Calculated properties

[r2SCAN] tantalum disilicide (space group I4/mmm): formation energy = -0.4 eV/atom [measured: TaSi2 (P6222): formation enthalpy = -28 kcal/mol (approximate value)]
[PBEsol] RhCu3Al3 (space group R3m): formation energy = -0.2 eV/atom
[r2SCAN] Hf2IrPt5 (space group Pbam): formation energy = -1.1 eV/atom
[LAK] YPd2Zn (space group P63/mmc) (remark: doubtful: it includes the strain energy of another functional's geometry): formation energy = -0.7 eV/atom
[r2SCAN] Cu3ScO3 (space group P63/mcm): formation energy = -1.5 eV/atom
[r2SCAN] Ba6Pt2In (space group C2/m): formation energy = -0.6 eV/atom
[r2SCAN+U+rVV10] TiO2(N2O4) (space group P-1): formation energy = -1.2 eV/atom
[r2SCAN] TiV2O7 (space group Pa-3): formation energy = -2.8 eV/atom
[r2SCAN] SrSnF6 (space group R-3m): formation energy = -3.3 eV/atom
[r2SCAN] triiron aluminide (space group R-3m): formation energy = -0.1 eV/atom [measured: Fe3Al (Fm-3m): formation enthalpy = -78 kJ/mol (assessed experimental data)]
[r2SCAN+D4] C14H8Se2 (space group P21/c): formation energy = 0.0 eV/atom
[r2SCAN] Mg3Pd6Cu (space group P21/m): formation energy = -0.5 eV/atom